Crystal, Space group, System, Theory, Cell volume per atom [Å³/atom], experiment
NaInSnF6, P312, +1% (0001) biaxial strain, SevenNet-0 (machine-learned potential), 19.0, -
LaW2B6, Immm, -, r²SCAN, 10.7, -
MnRu3Al2, Cmmm, -, r²SCAN, 13.3, -
LaCoCuAl5, Imm2, -, r²SCAN, 17.2, -
Na6MnO4, P6_3mc, -, r²SCAN+U, 13.5, -
Sc2Se2Te, R3m, -, rVV10, 26.3, -
Hf3PtS4Te4, R3m, -, MACE-MPA-0 (machine-learned potential), 26.9, -
K2IrH2F8, P2_1/c, -, r²SCAN, 14.2, -
Sr2GaRuO6, Fm-3m, -, r²SCAN, 11.9, -
La2AuSn, Amm2, -, r²SCAN, 30.4, -
HoAu, Pm-3m, -, r²SCAN, 22.4, volume 22.20 Å³/atom (diffraction)
Fe5Al, Cmmm, -, r²SCAN, 12.1, -